DFT results

1T-CoSe2, double counting: fixed, kelvin: 600 | PBEsol+DMFT at 600 K with a fixed double counting, paramagnetic | paramagnet's gap by DMFT 0.0 eV | mass enhancement by DMFT 1.20 | electronic heat capacity coefficient γ by DMFT, per formula unit 4.7 mJ/(mol K²) | paramagnet's largest lasting local moment along one axis by DMFT 0.10 μB | largest instantaneous local moment along one axis by DMFT 1.36 μB; vs measured: CoSe2 (Pa-3): Sommerfeld coefficient 18 mJ/(mol K²) (from the heat capacity, on a single crystal); CoSe2 (phase not stated): band gap 0 eV (a metal, no gap)
Fe2CoAl4 [I4/mmm] | PBEsol+DMFT | electronic heat capacity coefficient γ 7.833 mJ/(mol K²)